Calculated properties

At the r2SCAN+SOC level, PdCu3 [I4/mmm] shows a V/N of 12.4 Å³/atom. Experiment gives PdCu3 (P4/mmm) a volume of 12.50 Å³/atom (diffraction).

According to r2SCAN+rVV10, a (132)-oriented surface of ordered Mg0.2Hg0.8Te [I-4] has an E_surf of 0.30 J/m^2.

According to DFT (r2SCAN), ScHfPdPt [F-43m] has a perceptual lightness L* of 76, a CIELAB a* of -1, a CIE 1976 b* coordinate of 41 and a CIELAB chroma of 41.

At the DFT (r2SCAN) level, CrCoRh2 [I4/mmm] shows a reflectance at 450 nm of 63 %, a reflectance at 550 nm of 66 %, a reflectance at 633 nm of 69 % and a reflectance at 650 nm of 70 %.

According to r2SCAN with spin–orbit coupling, Ag2CuAsS4 [I-4] (remark: The undoped crystal's own electrons and holes change the coefficient by 10 μV/K or more up to 10¹⁸ per cm³ at 600 K and up to 10¹⁹ at 900 K, and the second set's often at heavier doping and lower temperature too. Those values, of which some even have their sign reversed, hang on the gap, and on giving electrons and holes the same relaxation time. r2SCAN usually makes a gap too narrow. HSE06 gives these bands a gap of 1.34 eV) has a Seebeck coefficient at zero doping and 300 K with 1/τ(E) ∝ DOS(E) of -908 uV/K, a Seebeck coefficient at zero doping and 600 K with 1/τ(E) ∝ DOS(E) of -422 uV/K and a Seebeck coefficient at zero doping and 900 K with 1/τ(E) ∝ DOS(E) of -268 uV/K.

At the DFT (r2SCAN) level, In7HgP4As4 [P1] (far pair) (remark: doubtful: the cell, or its vacuum, may be too small for this result) shows a pair interaction energy E_int (negative values indicate attraction) of 0.070 eV.

At the hybrid DFT (HSE06) level, CuSbTeS [P3m1] shows a net spin moment of 0.00 μ_B/atom.

At the MS1 level, CdHg2S3 [Cmc2_1] shows a me* of 0.05 m_0.

At the hybrid DFT (HSE06) level, ordered HgS0.2Se0.8 [I4/mmm] shows a calculated band gap of 0.00 eV.

According to DFT (r2SCAN), La3NiC4 [C2/m] has an absorption cross section per unit volume of a small sphere in water from 400 to 700 nm of 26 μm²/μm³ and an absorption cross section per unit volume of a small sphere in water from 700 to 1350 nm of 6.7 μm²/μm³.

According to r2SCAN+rVV10, TlAc4I5 [C2/m] has an unscreened plasma frequency of 2.43 eV, a Fermi velocity vF (rms) of 4.52 ×10⁵ m/s, a ρ0λ product of 38.5 ×10⁻¹⁶ Ω m², a lowest free-carrier plasma energy of 1.18 eV, a maximum plasma energy ħω_p of 2.86 eV and a resistivity–mean free path product along the best axis of 26.7 ×10⁻¹⁶ Ω m².

According to DFT (r2SCAN), CaMg2F6 [C2/m] (at 600 K) has a cubic anharmonicity of the forces at classical thermal amplitudes as a percentage of the harmonic term of 26, a percentage share of four-phonon interactions in the scattering of heat-conducting phonons of 22 and a coherence contribution to lattice thermal conductivity in percent of 29.

According to DFT (r2SCAN), CrRu3Ir12 [P4/mmm] has a spin-orbit-corrected cohesive energy E_coh of 6.24 eV atom⁻¹.

At the rev-vdW-DF2 level, Ca3La3Bi2Te4 [P-3m1] shows a formation energy from the elements of -1.48 eV atom⁻¹.

According to r2SCAN with HSE06 band edges, a Zr5Si3 contact to Si(111), with segregated Au (remark: this method failed its lab check) has an electron injection barrier of 0.37 eV and a hole injection barrier of 0.75 eV.

At the PBE+D3 level, rock-salt RbF shows an incompressibility of 27 GPa. In the lab, it shows a bulk modulus of 27.3 GPa (cubic, single crystal, 295 K, from single-crystal elastic constants).

At the hybrid DFT (HSE06) level, ordered In0.2Ga0.8P0.2As0.8 [R3m] (at 2 GPa) shows a calculated band gap of 1.10 eV.

According to r2SCAN+rVV10, ordered Cs0.5K0.5ZnSb [P-3m1] has an E above hull of 0.0 meV per atom, a cohesive energy of 2.28 eV atom⁻¹, a crystal density of 4.58 g/cc and a formation energy with SOC of -0.503 eV atom⁻¹.

According to r2SCAN+U+rVV10, Cu3Mo2O9 [P-1] has an incompressibility of 55 GPa.

According to DFT (r2SCAN), Y2MgGa9 [P4/mmm] has an Y-4d N(EF) per eV per Y atom of 0.45, a Ga-4s N(EF) per eV per Ga atom of 0.10 and a Ga-4p N(EF) per eV per Ga atom of 0.29.

According to DFT (LDA), a (11-20)-oriented surface of MnIr3 [P-6m2] (4.0 Å film) (remark: doubtful: it includes the strain energy of another functional's geometry) has an E_surf of 3.97 J/m^2.

At the MACE-MPA-0 (machine-learned potential) level, ScCdAu4 [F-43m] shows a wavenumber of the lowest-lying optical phonon at the Brillouin zone centre (negative if imaginary) of -47.38 cm-1.

According to DFT (r2SCAN), C on O's site next to Ga on Si's site in alpha-quartz SiO2 [P3221] (remark: C_O–Ga_Si(-3) may not be converged; C_O–Ga_Si can rearrange into a lower defect) has a trap level Et − Ev (3-/2-) of 5.55 eV.

According to r2SCAN+U, K6Co2O5 [P42/mnm] has a 3p orbital population per K atom (occupied states) of 5.9, a centroid of the occupied K 3p PDOS (E_VBM = 0) of -13.89 eV, a 3d orbital population per Co atom (occupied states) of 7.2, a centroid of the occupied Co 3d PDOS (E_VBM = 0) of -2.98 eV, a 2p orbital population per O atom (occupied states) of 5.3 and a centroid of the occupied O 2p PDOS (E_VBM = 0) of -2.23 eV.